Calculated properties

With r²SCAN+U, we obtain for AgCu7F12 in No. 148 a saturation magnetic polarisation Js of 0.20 T and a spin polarization of the density of states at the Fermi level of -100 %.
Calculations on Ba6Rh2Ag in No. 162 with r2SCAN yield a saturation magnetic polarisation Js of 0.010 T and a spin polarization of the density of states at the Fermi level of -28 %.
Calculations on cubic double perovskite Ba2YIrO6 with r2SCAN yield a saturation magnetic polarisation Js of 0.16 T and a spin polarization of the density of states at the Fermi level of -100 %.
Calculations on Mn14FeGa in No. 65 with r2SCAN yield a saturation magnetic polarisation Js of 0.40 T and a spin polarization of the density of states at the Fermi level of 18 %.
Calculations on C11H17CoNO7S2 in No. 15 with r²SCAN+rVV10 yield a saturation magnetic polarisation Js of 0.091 T.
Calculations on Hf2Mn4Al3C3 in C2/c with r2SCAN yield a saturation magnetic polarisation Js of 0.001 T and a spin polarization of the density of states at the Fermi level of 0.0 %.
In the lab, AgCrSe2 (hexagonal delafossite-type, polar R3m) shows a saturation moment per atom of 0.7 μB (single crystal, in a saturating field, pulsed-field magnetization). Calculations on silver chromium diselenide in No. 164 with r2SCAN yield a saturation magnetic polarisation Js of 0.44 T.
Calculations on Ba2CuAlF9 in No. 4 with r²SCAN+U yield a saturation magnetic polarisation Js of 0.064 T.
With r2SCAN, we obtain for Sr12MgAg5 in No. 71 a saturation magnetic polarisation Js of 0.017 T and a spin polarization of the density of states at the Fermi level of 5 %.
With r²SCAN+rVV10, we obtain for NaTl4Np3S8 in No. 166 a saturation magnetic polarisation Js of 0.28 T and a spin polarization of the density of states at the Fermi level of 100 %.
With r2SCAN, we obtain for ScCoZn3 in No. 2 a saturation magnetic polarisation Js of 0.080 T and a spin polarization of the density of states at the Fermi level of -23 %.
Calculations on Bi2Cu2PuO4S2 in No. 139 with r2SCAN yield a saturation magnetic polarisation Js of 0.28 T and a spin polarization of the density of states at the Fermi level of 63 %.